Simulation summary

SrZnAl (No. 62) by r2SCAN meta-GGA → interband ε2 (3 eV) 13, interband ε2 (5 eV) 3.9
BaMnSn₂F₈ (No. 2) by r2SCAN+U+rVV10 → shear modulus 12.7 GPa, Young's modulus 33.9 GPa, Poisson ratio 0.34, density 5.18 g/cm³, hydrostatic bulk modulus 33.8 GPa, universal anisotropy index 6.6
RhPd₂Sn₄ (No. 166) by r2SCAN meta-GGA → states at Fermi level with spin-orbit coupling 0.34 per eV per atom
Mn3Pb (P63/mmc) by DFT-LDA → magnetic moment 1.32 μB/atom
Pm-3m LaCd(110) on Ia-3 Sc2O3(110) by r2SCAN+rVV10 (remark: this method failed a lab check: work of separation) → work of separation 1.27 J/m²
NaIrF₆ (No. 148) by HSE06 hybrid DFT → theoretical least direct gap 1.99 eV
MgScPtCu (No. 216) by r2SCAN-L → volume 16.5 Å³/atom
Ti₃ZnC₂ (No. 194) by DFT (PBEsol) → elastic constant C33 265.1 GPa, elastic constant C44 73.45 GPa, Poisson's ratio (Hill average) 0.237, longitudinal speed of sound in a polycrystal 7.437 km/s, transverse speed of sound in a polycrystal 4.368 km/s, elastic Debye temperature 624.9 K
PuRh2Si2 (I4/mmm) by r2SCAN meta-GGA → theoretical band gap 0.00 eV
β-W (111) deposited on cubic Ge (111) by r2SCAN+rVV10 (remark: this method failed a lab check: work of separation) → work of separation 3.86 J/m²
NiSi (No. 198), on the lattice of NiGe by HSE06 hybrid DFT (remark: without LO-TO splitting) → highest zone-center phonon 338 cm-1 [lab value: NiSi (Pnma): highest zone-centre phonon 398 cm⁻¹ (film, Raman scattering at room temperature)]
K₃Na(SeO₃)₂ (No. 164) by r2SCAN meta-GGA → gap slope with pressure -11.7 meV/GPa, theoretical gap slope with log volume 0.38 eV, theoretical least direct gap slope with log volume -0.15 eV, hydrostatic bulk modulus 32.7 GPa